Formula; Symmetry; System; Theory; Theoretical VBM–CBM gap [eV]; measured
monoclinic As2Te3; -; [001], [010] shear strain component = +4.5%; M06-2X; 2.39; unstrained As2Te3 (monoclinic, C2/m): band gap 1.0 eV (0 K)
Nb2Fe; I4/mcm, no. 140; -; r²SCAN; 0.00; -
Sr3O(OH)4; P-3m1, no. 164; -; HSE06; 5.01; -
Fe8Si; I4/mmm; no spin; HSE12s; 0.00; -
Be6CdHgSe8; F-43m; -; r²SCAN; 2.21; -
BaPdSn2; R-3m, no. 166; -; LDA; 0.00; -
BP3O6N2; C2, no. 5; -; GW (G0W0@r2SCAN); 8.83; -
CH6ClNO; Pbcm; -; HSE06; 6.91; -
MgTe; F-43m, no. 216; -; HSE06+D3; 3.49; band gap 3.5 eV (quoted in the Experimental column of Table 1)
Li3EuMnN3; R-3; -; HSE06; 1.15; -
Cr2W2O9; R-3c; -; HSE06; 2.75; -
Ba2SrAg3Cu3Si3Te12; P1, no. 1; -; HSE06; 1.71; -